First-principles data

At the r2SCAN level, FrIrO3 in No. 194 (remark: metallic, and in good metals electrons carry most of the heat) shows a Pugh's ratio B/G of 2.27, a longitudinal wave speed c_L of 2.82 km s⁻¹, a v_t of 1.49 km s⁻¹, a Debye sound velocity v_D of 1.66 km s⁻¹, a θ_Debye of 186 K and a theoretical minimum κ_L of 0.45 W m-1 K-1. At the r2SCAN level, Pb2EuAl3O8 in Pn-3m shows a Pugh's ratio B/G of 2.11, a longitudinal wave speed c_L of 5.29 km s⁻¹, a v_t of 2.85 km s⁻¹, a Debye sound velocity v_D of 3.18 km s⁻¹, a θ_Debye of 382 K and a theoretical minimum κ_L of 0.99 W m-1 K-1. At the r2SCAN level, Gd3(BO3)S3 in No. 2 shows a Pugh's ratio B/G of 2.05, a longitudinal wave speed c_L of 5.14 km s⁻¹, a v_t of 2.79 km s⁻¹, a Debye sound velocity v_D of 3.12 km s⁻¹, a θ_Debye of 361 K and a theoretical minimum κ_L of 0.91 W m-1 K-1. At the r²SCAN+rVV10 level, C14H14OSe in No. 2 shows a Pugh's ratio B/G of 2.22, a longitudinal wave speed c_L of 3.50 km s⁻¹, a v_t of 1.86 km s⁻¹, a Debye sound velocity v_D of 2.07 km s⁻¹, a θ_Debye of 291 K and a theoretical minimum κ_L of 0.89 W m-1 K-1. According to r2SCAN, K3TbSi2O7 in No. 193 has a Pugh's ratio B/G of 1.94, a longitudinal wave speed c_L of 6.68 km s⁻¹, a v_t of 3.69 km s⁻¹, a Debye sound velocity v_D of 4.12 km s⁻¹, a θ_Debye of 490 K and a theoretical minimum κ_L of 1.3 W m-1 K-1. At the r2SCAN level, Zn2HfF8 in No. 12 shows a Pugh's ratio B/G of 2.82, a longitudinal wave speed c_L of 4.42 km s⁻¹, a v_t of 2.17 km s⁻¹, a Debye sound velocity v_D of 2.44 km s⁻¹, a θ_Debye of 312 K and a theoretical minimum κ_L of 0.90 W m-1 K-1. According to r²SCAN+rVV10, C5H6NO7V3 in P21 has a Pugh's ratio B/G of 2.18, a longitudinal wave speed c_L of 4.14 km s⁻¹, a v_t of 2.21 km s⁻¹, a Debye sound velocity v_D of 2.47 km s⁻¹, a θ_Debye of 330 K and a theoretical minimum κ_L of 0.96 W m-1 K-1. According to r2SCAN, 1T-LiTiS2 in P-3m1 has a Pugh's ratio B/G of 1.28, a longitudinal wave speed c_L of 6.36 km s⁻¹, a v_t of 3.94 km s⁻¹, a Debye sound velocity v_D of 4.34 km s⁻¹, a θ_Debye of 512 K and a theoretical minimum κ_L of 1.2 W m-1 K-1. According to r²SCAN+rVV10, Rb2PdSe16 in P-4b2 has a Pugh's ratio B/G of 2.53, a longitudinal wave speed c_L of 2.60 km s⁻¹, a v_t of 1.32 km s⁻¹, a Debye sound velocity v_D of 1.48 km s⁻¹, a θ_Debye of 143 K and a theoretical minimum κ_L of 0.31 W m-1 K-1. At the r2SCAN level, NbVPt2 in P4/mmm (remark: metallic, and in good metals electrons carry most of the heat) shows a Pugh's ratio B/G of 1.88, a longitudinal wave speed c_L of 5.46 km s⁻¹, a v_t of 3.05 km s⁻¹, a Debye sound velocity v_D of 3.39 km s⁻¹, a θ_Debye of 409 K and a theoretical minimum κ_L of 1.1 W m-1 K-1. At the r²SCAN+rVV10 level, Ba3LaBiS6 in No. 167 shows a Pugh's ratio B/G of 1.81, a longitudinal wave speed c_L of 4.11 km s⁻¹, a v_t of 2.32 km s⁻¹, a Debye sound velocity v_D of 2.58 km s⁻¹, a θ_Debye of 251 K and a theoretical minimum κ_L of 0.52 W m-1 K-1. At the r2SCAN level, Y5Mn2C7 in No. 65 (remark: metallic, and in good metals electrons carry most of the heat) shows a Pugh's ratio B/G of 1.60, a longitudinal wave speed c_L of 6.07 km s⁻¹, a v_t of 3.55 km s⁻¹, a Debye sound velocity v_D of 3.94 km s⁻¹, a θ_Debye of 484 K and a theoretical minimum κ_L of 1.3 W m-1 K-1. According to r2SCAN, NbMo2B4 in Immm (remark: metallic, and in good metals electrons carry most of the heat) has a Pugh's ratio B/G of 1.46, a longitudinal wave speed c_L of 8.72 km s⁻¹, a v_t of 5.22 km s⁻¹, a Debye sound velocity v_D of 5.77 km s⁻¹, a θ_Debye of 802 K and a theoretical minimum κ_L of 2.3 W m-1 K-1. At the r2SCAN level, Sr4Nb2O9 in No. 176 shows a Pugh's ratio B/G of 2.17, a longitudinal wave speed c_L of 5.62 km s⁻¹, a v_t of 3.00 km s⁻¹, a Debye sound velocity v_D of 3.36 km s⁻¹, a θ_Debye of 399 K and a theoretical minimum κ_L of 1.0 W m-1 K-1. At the r2SCAN level, AgCuGaF6 in C2/c shows a Pugh's ratio B/G of 3.11, a longitudinal wave speed c_L of 3.91 km s⁻¹, a v_t of 1.86 km s⁻¹, a Debye sound velocity v_D of 2.09 km s⁻¹, a θ_Debye of 261 K and a theoretical minimum κ_L of 0.75 W m-1 K-1. According to r2SCAN, SrRh5P2 in No. 71 (remark: metallic, and in good metals electrons carry most of the heat) has a Pugh's ratio B/G of 2.61, a longitudinal wave speed c_L of 5.36 km s⁻¹, a v_t of 2.70 km s⁻¹, a Debye sound velocity v_D of 3.03 km s⁻¹, a θ_Debye of 360 K and a theoretical minimum κ_L of 0.95 W m-1 K-1. At the r2SCAN level, Ca2AgAu2 in No. 71 (remark: metallic, and in good metals electrons carry most of the heat) shows a Pugh's ratio B/G of 2.76, a longitudinal wave speed c_L of 3.34 km s⁻¹, a v_t of 1.65 km s⁻¹, a Debye sound velocity v_D of 1.85 km s⁻¹, a θ_Debye of 192 K and a theoretical minimum κ_L of 0.45 W m-1 K-1. According to r²SCAN+rVV10, ScZrTe4 in No. 10 (remark: metallic, and in good metals electrons carry most of the heat) has a Pugh's ratio B/G of 2.01, a longitudinal wave speed c_L of 2.91 km s⁻¹, a v_t of 1.59 km s⁻¹, a Debye sound velocity v_D of 1.78 km s⁻¹, a θ_Debye of 169 K and a theoretical minimum κ_L of 0.35 W m-1 K-1. At the r2SCAN level, HfNb4In in No. 65 (remark: metallic, and in good metals electrons carry most of the heat) shows a Pugh's ratio B/G of 2.44, a longitudinal wave speed c_L of 4.74 km s⁻¹, a v_t of 2.44 km s⁻¹, a Debye sound velocity v_D of 2.73 km s⁻¹, a θ_Debye of 302 K and a theoretical minimum κ_L of 0.74 W m-1 K-1. According to r²SCAN+U, UO2 in No. 225 has a Pugh's ratio B/G of 2.36, a longitudinal wave speed c_L of 5.43 km s⁻¹, a v_t of 2.82 km s⁻¹, a Debye sound velocity v_D of 3.16 km s⁻¹, a θ_Debye of 393 K and a theoretical minimum κ_L of 1.1 W m-1 K-1. Experiment gives it a longitudinal speed of sound of 5.465 km/s (polycrystal, ultrasonic micro-echography), a transverse speed of sound of 2.757 km/s (fluorite, 296 K, Hill average of measured single-crystal constants, ultrasonic pulse) and a Debye temperature of 395 K (from Debye-Waller factor, using average atomic mass, neutron diffraction). At the r²SCAN+rVV10 level, AuGeSe3 in No. 12 (remark: metallic, and in good metals electrons carry most of the heat) shows a Pugh's ratio B/G of 2.62, a longitudinal wave speed c_L of 2.59 km s⁻¹, a v_t of 1.30 km s⁻¹, a Debye sound velocity v_D of 1.46 km s⁻¹, a θ_Debye of 148 K and a theoretical minimum κ_L of 0.34 W m-1 K-1. At the r2SCAN level, Ca3Au2Si3 in No. 63 (remark: metallic, and in good metals electrons carry most of the heat) shows a Pugh's ratio B/G of 1.32, a longitudinal wave speed c_L of 4.18 km s⁻¹, a v_t of 2.57 km s⁻¹, a Debye sound velocity v_D of 2.84 km s⁻¹, a θ_Debye of 301 K and a theoretical minimum κ_L of 0.66 W m-1 K-1. At the r2SCAN level, Hf4AlSi in No. 97 (remark: metallic, and in good metals electrons carry most of the heat) shows a Pugh's ratio B/G of 1.51, a longitudinal wave speed c_L of 4.75 km s⁻¹, a v_t of 2.82 km s⁻¹, a Debye sound velocity v_D of 3.12 km s⁻¹, a θ_Debye of 346 K and a theoretical minimum κ_L of 0.80 W m-1 K-1. According to r²SCAN+rVV10, Cu2HgI4 in No. 111 has a Pugh's ratio B/G of 2.78, a longitudinal wave speed c_L of 2.52 km s⁻¹, a v_t of 1.25 km s⁻¹, a Debye sound velocity v_D of 1.40 km s⁻¹, a θ_Debye of 131 K and a theoretical minimum κ_L of 0.27 W m-1 K-1.